According to r2SCAN+U, Ba₂CoO₄ [P2₁/c, No. 14] has a B/G ratio of 2.06, a longitudinal sound velocity of 4.38 km/s, a shear-wave speed cs of 2.37 km/s, an average sound velocity of 2.65 km/s, a TD of 307 K and a lower limit of lattice thermal conductivity of 0.77 W/m·K.

At the r2SCAN+rVV10 and r2SCAN level, Ag₃Ga₃SiSe₈ [P-4, No. 81] shows a C16 of 0.4 GPa.

At the r2SCAN+U level, Cu₂O(O₂) [P2/c, No. 13] shows a maximum local moment m_max of 0.62 μB, a μ_0M_s of 0.00 T and an energy of the lowest non-ferromagnetic order relative to the ferromagnetic state of -55 meV per magnetic atom.

At the SevenNet-l3i5 (machine-learned potential) level, Ca₆SiGe₅ [C2, No. 5] shows an enthalpy of formation of -0.64 eV per atom.

According to r²SCAN, LiYTi₂O₆ [R3, No. 146] (remark: doubtful) has a directionally averaged hole effective mass (harmonic mean) of 6.259 m_e.

At the r²SCAN level, TiTcBe₄ [F-43m, No. 216] shows an unscreened Drude plasma energy of 2.92 eV, a first (lowest) plasmon energy of 8.65 eV, an absorptance averaged over the solar spectrum in the opaque limit of 47 %, a visible transmittance T_vis at a film thickness of 10 nm of 12 % and an average interband contribution to Im(ε) in the 800–2500 nm range of 22.

At the HSE06 level, RuGe [Pm-3m, No. 221] shows a theoretical energy gap of 0.00 eV. In experiments on RuGe (B20 cubic, P213), the band gap is 0.15 eV (ceramic, electrical resistivity).

According to r2SCAN+U, MnTi2NbO8 [Cmmm] has a largest local spin moment inside an integration sphere of 3.35 μB.

According to r²SCAN, A15 Mo₃Ga has a phonon energy ħω below which 50% of the resistivity ρ(77 K) arises of 22 meV.

At the r2SCAN shifted to the HSE06 gap level, PdSi₃P₄ [I-42m, No. 121] shows a theoretical energy difference ΔE (absorption onset minus band gap) of 0.55 eV, a photon energy at which the direct absorption coefficient reaches 10 μm⁻¹ of 1.80 eV, a direct-transition absorption coefficient α(589 nm) of 26 per μm and a theoretical maximum power conversion efficiency of a 0.5 μm thick solar cell from direct absorption of 18.8 %.

At the r²SCAN level, LiCuAl₂S₄ [I-4, No. 82] shows an EST (hole) of 0.17 eV and a single-particle level of the hole polaron measured from the VBM of 0.39 eV.

According to PET-OMat-S (machine-learned potential), GeSeTe [I2₁2₁2₁, No. 24] has a volume of 32.9 Å^3/atom.